SrAgAu₂Ge in Imm2, no. 44
functional: r2SCAN
average volume per atom: 22.2 A^3/atom

BiCu₁₆Zn₇GaGe₇S₃₂ in P1, no. 1
functional: r2SCANh
average volume per atom: 18.9 A^3/atom

SrCeGd11Cu3O24 in P1
functional: HSE06
average volume per atom: 13.9 A^3/atom

K₄Ta₂O₇ in C2/m, no. 12
functional: r2SCAN
average volume per atom: 19.6 A^3/atom

GeTl₂Se₂O₈ in R3̄m, no. 166
functional: r2SCAN
average volume per atom: 15.8 A^3/atom

Sr2TiMoO6 in Fm-3m
functional: HSE06
average volume per atom: 12.1 A^3/atom

ScPdNi₄ in F4̄3m, no. 216, -1.5% [110] uniaxial strain
functional: SevenNet-0 (machine-learned potential)
average volume per atom: 12.9 A^3/atom

Nb₃Ru in Fm3̄m, no. 225
functional: r2SCAN
average volume per atom: 16.6 A^3/atom

Na₂CuSbS₄ in Fmm2, no. 42
functional: r2SCAN
average volume per atom: 24.3 A^3/atom

Au₂As₂SeS in Pc, no. 7
functional: r2SCAN+D3(BJ)
average volume per atom: 22.6 A^3/atom

In5AsSb4 in R-3m, at 2 GPa
functional: PET-MAD-S 1.6 (machine-learned potential)
average volume per atom: 26.1 A^3/atom

NiAgCu₂Al₆ in P3m1, no. 156
functional: LDA
average volume per atom: 14.5 A^3/atom

IrAl₇ in Pmmm, no. 47
functional: r2SCAN
average volume per atom: 15.1 A^3/atom

Ta₃Sb₅O₁₅ in Pnc2, no. 30
functional: r2SCAN+rVV10
average volume per atom: 14.4 A^3/atom

C₁₀HgMn₂O₁₀ in P1̄, no. 2
functional: r2SCAN+rVV10
average volume per atom: 14.7 A^3/atom
measured: volume 16.19 Å³/atom (diffraction)

Mn3Sn2 in Pnma
functional: r2SCAN
average volume per atom: 18.5 A^3/atom